formula & symmetry & case & experimental value & method & remark & result \\
\hline
Ca$_2$Zn$_3$Ga$_4$Al & No. 115 & - & - & r2SCAN meta-GGA & - & nearest-neighbour bond length d(Zn–Ga) 2.45 Å; nearest-neighbour bond length d(Ga–Al) 2.59 Å; nearest-neighbour bond length d(Ca–Zn) 3.15 Å \\
YPaS$_3$ & No. 62 & - & - & r2SCAN meta-GGA & - & nearest-neighbour bond length d(Y–S) 2.75 Å; nearest-neighbour bond length d(Pa–S) 2.76 Å \\
silicon & - & N$_{\mathrm{Si}}$-C$_{\mathrm{Si}}$ complex & - & HSE06 hybrid DFT & - & M$_{tot}$ (q = 0) 1 μB; M$_{tot}$ (q = -1) 0 μB \\
La$_2$ScIr$_4$Ga$_3$ & No. 115 & - & - & r2SCAN meta-GGA & - & G 33.0 GPa; Young's modulus 91.3 GPa; Poisson coefficient 0.38; mass density 11.1 g/cm3; B 132 GPa; A$_U$ 0.72 \\
TlPbIn2Br6 & R3 & - & - & HSE06 hybrid DFT & - & largest absolute integrated magnetization in any In atomic sphere 0.30 μB \\
Y$_3$ZrIr$_4$ & No. 123 & - & - & r2SCAN meta-GGA & - & V$_{zz}$ at the Zr nucleus 0.84 ×10²¹ V/m²; quadrupole asymmetry parameter for zirconium 0.00; magnitude of e²qQ/h at the Zr site 3.58 MHz; highest zero-field quadrupole resonance frequency of the Zr nuclei 1.08 MHz \\
interstitial Li at the SiO$_2$/Si(001) interface, graded model & - & 1.69×10¹⁴ atoms/cm² & - & r2SCAN meta-GGA & energies inside the insulator are largely the cost of charging the slab; a lone dopant may differ; an idealized interface; this method failed its lab check & interstitial energy in the silicon interior with respect to the main interface site 1.10 eV; interstitial site energy at the interface, referenced to the main interface site 0.00 eV; energy of an interstitial in SiO$_2$ away from the interface, relative to the main interface site 1.59 eV \\
monoclinic gallium(III) selenide & - & V$_{\mathrm{Ga}}$ center, Wyckoff position 4a (0, 0.09, 0) & - & HSE06 hybrid DFT & further charges may be stable & (+/-) CTL above the VBM 0.45 eV; (+/-) CTL below the CBM 1.66 eV; (-/2-) CTL above the VBM 1.75 eV; (-/2-) CTL below the CBM 0.36 eV; (2-/3-) CTL above the VBM 1.82 eV; (2-/3-) CTL below the CBM 0.28 eV \\
ordered MgIn$_{0.25}$Ga$_{1.75}$SnN$_4$(101) slab & No. 82 & - & - & r2SCAN meta-GGA & may be polar & E$_{surf}$ 2.21 J m⁻² \\
BeAl$_2$SiN$_4$ & No. 121 & Sn$_{\mathrm{Al}}$ center, 1 of 16 replaced & - & DFT (PBEsol) & - & substitution energy E$_{sub}$ 5.51 eV \\
V$_4$O$_7$F$_5$ & No. 1 & - & - & r2SCAN+U & - & E$_{hull}$ 7 meV atom⁻¹; mass density 3.50 g/cm3 \\
Rb$_2$KHgF$_6$ & No. 2 & - & - & r2SCAN meta-GGA & - & effective mass of electrons 8.40 mₑ \\
Ta3SBr7 & Cm & at 300 K & - & r2SCAN+rVV10 & - & κ$_{ph}$ ∥ a 5.9 W m⁻¹ K⁻¹; phonon thermal conductivity along b 5.9 W m⁻¹ K⁻¹; κ$_L$ along c 3.5 W m⁻¹ K⁻¹ \\
InAlP2 & P-4m2 & Al on In's site, in the growth that favours it most & - & r2SCAN with HSE06 band edges & - & defect formation energy of the 0 charge state for E$_F$ at the valence band edge 0.00 eV \\
ordered Ga$_{0.5}$Al$_{0.5}$As$_{0.75}$Sb$_{0.25}$ & No. 35 & - & - & GFN1-xTB (tight binding) & without LO-TO splitting & top zone-centre optical mode 335 1/cm \\
KCr$_4$O$_8$ & No. 87 & - & - & r2SCAN+U & metallic, and in good metals electrons carry most of the heat & K/μ 2.91; longitudinal sound velocity 7.17 km/s; transverse speed of sound 3.48 km/s; mean sound speed 3.91 km/s; Debye temperature T$_D$ 527 K; κ$_{ph}$,min 1.6 W m⁻¹ K⁻¹ \\
B20 FeGe & P213 & (201) surface & - & r2SCAN meta-GGA & - & E$_{surf}$ 1.15 J m⁻² \\
Cs2CaPuBr6 & Fm-3m & - & - & r2SCAN+rVV10 & - & nearest-neighbour bond length d(Ca–Br) 2.82 Å; nearest-neighbour bond length d(Pu–Br) 2.94 Å; nearest-neighbour bond length d(Cs–Br) 4.08 Å \\
EuB2O4Cl & P-1 & - & - & r2SCAN meta-GGA & - & net spin moment 0.75 μB per atom \\
HfNbRu$_2$ & No. 123 & - & - & r2SCAN meta-GGA & - & m(Ru) 0.13 μB \\
triclinic NaK$_6$RbO & P1, triclinic & - & - & r2SCAN meta-GGA & - & orbital-resolved DOS at E$_F$ for O 2p (eV⁻¹ per O atom) 0.11 \\
Co$_3$Ga & No. 139 & - & - & r2SCAN meta-GGA & - & Im ε$_{inter}$ at ħω = 3 eV 10; Im ε$_{inter}$ at ħω = 5 eV 6.9 \\
Ti$_2$FeCoIr$_2$Ga$_2$ & No. 115 & - & - & r2SCAN meta-GGA & - & magnitude of m$_s$(Co) with SOC 1.45 μB \\
Rb$_2$Ag$_2$SiS$_4$ & No. 15 & - & - & r2SCAN+rVV10 shifted to the HSE06 gap & - & long-wavelength refractive index 2.11; ε$_∞$ 4.46; 589 nm refractive index 2.19; double refraction at long wavelengths 0.109; birefringence value (Δn) at λ = 589 nm 0.130; Abbe number (ν$_d$) 19 \\
Cc Ga2S3(010) on P63/mmc MoTe2(0001) & - & - & - & r2SCAN+rVV10 & - & shortest nearest-neighbor distance across the interface 2.93 Å \\
calcium scandium silicate garnet & - & Ca–Sc antisite pair, charge: 0 & - & r2SCAN meta-GGA & - & antisite pair formation energy (nearby sites) 1.88 eV \\
SrPdSn & No. 189 & - & - & r2SCAN meta-GGA & - & mean net atomic charge of Sr from Bader analysis 1.34 e; mean net atomic charge of Pd from Bader analysis -1.05 e; mean net atomic charge of Sn from Bader analysis -0.28 e \\
enargite-type copper thiophosphate & - & Zn$_{\mathrm{Cu}}$ center, Wyckoff position 2a (0, 0.15, 0) & - & r2SCAN with HSE06 band edges & - & emission linewidth at 300 K for hole capture by the 0 charge state 0.31 eV \\
barium magnesium fluoride & No. 36 & temp. 300 K & - & r2SCAN meta-GGA & - & κ$_L$ along a in a single 100 nm grain 1.6 W m⁻¹ K⁻¹; b-axis lattice thermal conductivity of a single 100 nm grain 0.97 W m⁻¹ K⁻¹; lattice thermal conductivity along the c axis within a single 100 nm grain 1.4 W m⁻¹ K⁻¹ \\
β-bismuth ferrite & No. 62 & - & BiFeO3 (R3c): bulk modulus 100 GPa (powder, synchrotron XRD in a diamond anvil cell at room temperature) & r2SCAN+U & - & pressure coefficient of the highest-frequency mode 5.8 cm-1/GPa; Grüneisen constant of the highest-frequency vibration 1.70; γ$_{min}$ for phonon modes with ω ≥ 50 cm-1 0.7; bulk modulus 181 GPa \\
valentinite (antimony trioxide) & - & Fe$_{\mathrm{Sb}}$ center & - & r2SCAN with HSE06 band edges & further charges may be stable & (+/0) CTL above the VBM 0.55 eV; (+/0) CTL below the CBM 2.64 eV; (0/-) CTL above the VBM 1.32 eV; (0/-) CTL below the CBM 1.87 eV; (-/2-) CTL above the VBM 2.91 eV \\
vacancy-ordered double perovskite cesium hexachlorostannate & No. 225 & p-type conduction & - & HSE06 + spin-orbit coupling & - & Seebeck coefficient (1e+18 cm⁻³ doping, 300 K) 726 uV/K; Seebeck coefficient (1e+19 cm⁻³ doping, 300 K) 528 uV/K; Seebeck coefficient (1e+20 cm⁻³ doping, 300 K) 331 uV/K; Seebeck coefficient (1e+21 cm⁻³ doping, 300 K) 144 uV/K \\